Simulation summary

| Formula | Space group | System | Theory | Remark | Result | measured |
|---|---|---|---|---|---|---|
| BaRhPt2In4 | #166 | - | r²SCAN | - | L* 76; CIELAB a* 3; CIELAB b* (+ yellow, − blue) 13; metric chroma C*_ab 13 | - |
| PbSi7C2Ge6 | Imm2 | - | MACE-MPA-0 (machine-learned potential) | - | shear modulus (VRH average) 27.39 GPa; Young's modulus E in the Hill approximation 73.11 GPa; polycrystalline Poisson's ratio ν (Hill average) 0.335; polycrystalline P-wave velocity 4.900 km/s; speed of sound (shear waves, polycrystal) 2.442 km/s; Debye characteristic temperature from elastic data 303.0 K | - |
| LuScTa2O8(0 1 0) | #3 | - | r²SCAN | - | E_surf 1.01 J/m^2 | - |
| MoRu3P2 | Pmc21 | - | r²SCAN | - | V_zz(Mo) -13.5 ×10²¹ V/m²; η_Q(Mo) 0.45; size of the Mo NMR quadrupolar coupling C_Q 7.17 MHz; Mo NQR frequency ν_NQR (highest line) 2.07 MHz | - |
| BaCaMgAsP | #36 | O substitutional on As | HSE06 | further charges may be stable | (+/0) thermodynamic transition level above the valence band edge 1.29 eV; (+/0) thermodynamic transition level below the conduction band edge 0.02 eV | - |
| MgZrGa2 | #123 | - | r²SCAN | - | occupation n_4d per Zr atom 3.5; centroid of the occupied Zr 4d PDOS (E_F = 0) -2.22 eV; occupation n_4s per Ga atom 1.2; centroid of the occupied Ga 4s PDOS (E_F = 0) -6.83 eV; occupation n_4p per Ga atom 2.4; centroid of the occupied Ga 4p PDOS (E_F = 0) -3.22 eV | - |
| BaZnOS | #63 | r2SCAN-optimized structure | QSGW | - | theoretical bandgap energy 4.86 eV | band gap = 3.9 eV (powder, diffuse reflectance) |
| Ba2Pd4CuSn3 | #115 | - | r²SCAN | - | R(450 nm) 41 %; R(550 nm) 52 %; R(633 nm) 56 %; R(650 nm) 58 % | - |
| InGeNbO6 | #102 | - | r²SCAN | without LO-TO splitting | highest Γ-point phonon frequency 828 1/cm | - |
| CeFeSi | #129 | - | r²SCAN | - | occupation n_3p per Si atom 2.9; centroid of the occupied Si 3p PDOS (E_F = 0) -2.83 eV | - |
| CaYNb2O7 | #74 | - | r²SCAN | - | occupation n_4d per Y atom 1.1; centroid of the occupied Y 4d PDOS (E_VBM = 0) -5.32 eV; occupation n_4d per Nb atom 2.6; centroid of the occupied Nb 4d PDOS (E_VBM = 0) -6.33 eV; occupation n_2p per O atom 5.0; centroid of the occupied O 2p PDOS (E_VBM = 0) -5.27 eV | - |
| Cu2MgRh4S8 | R-3m | electrons | HSE06+SOC | - | maximum power factor per unit relaxation time (PF/τ) at 300 K 9.3 ×10¹⁰ W/(m K² s); maximum power factor per unit relaxation time (PF/τ) at 600 K 24 ×10¹⁰ W/(m K² s); maximum power factor per unit relaxation time (PF/τ) at 900 K 40 ×10¹⁰ W/(m K² s) | - |
| La3InO6 | #36 | Zr substitutional on La, 8b position, fractional coordinates 0.2, 0.39, 0.04 | DD-RSH-CAM | - | (+/−) thermodynamic transition level above the valence band edge 4.57 eV; (+/−) thermodynamic transition level below the conduction band edge 0.86 eV | - |
| amorphous Zn50Ge26In13Sn11 oxide | - | - | r2SCAN+rVV10 | a learned potential made the glass | phonon heat capacity C_v(500 K) in the harmonic approximation 0.530 kJ/(kg K); phonon heat capacity C_v(600 K) in the harmonic approximation 0.547 kJ/(kg K) | - |
| Y5NiSe4 | #87 | under biaxial strain of +0.8% in the (001) plane | PBEsol | - | mean atomic volume 23.1 A^3/atom | - |
| PbZrO3 | #167 | - | r²SCAN | - | average Bader volume per Pb atom 20.4 Å³; average Bader volume per Zr atom 9.9 Å³; average Bader volume per O atom 13.5 Å³ | - |